Simulation summary

| crystal | symmetry | case | functional | mean atomic volume [Å^3/atom] | experiment |
|---|---|---|---|---|---|
| Au2GaSn2 | Cmc21 | -1.2% uniaxial strain along [010] | r²SCAN | 24.0 | - |
| rhombohedral SnGe2C | R3m | at 2 GPa | HSE | 18.9 | - |
| La3IrBr3 | I4132 | - | r²SCAN+rVV10 | 31.7 | volume = 32.22 Å³/atom (293 K, diffraction) |
| Sc2FeRu | P4/mmm | - | GGA-PBEsol | 15.5 | - |
| NiGe3 | P-3m1 | - | r²SCAN | 17.3 | - |
| tetragonal PtHg2 | P4/mmm | - | GGA-PBE | 23.1 | volume = 21.33 Å³/atom (diffraction) |
| tetragonal Ga5N4P | I-4m2 | - | MACE-MPA-0 (machine-learned potential) | 13.2 | - |
| HfZr2P | Cmcm | - | r²SCAN | 19.7 | - |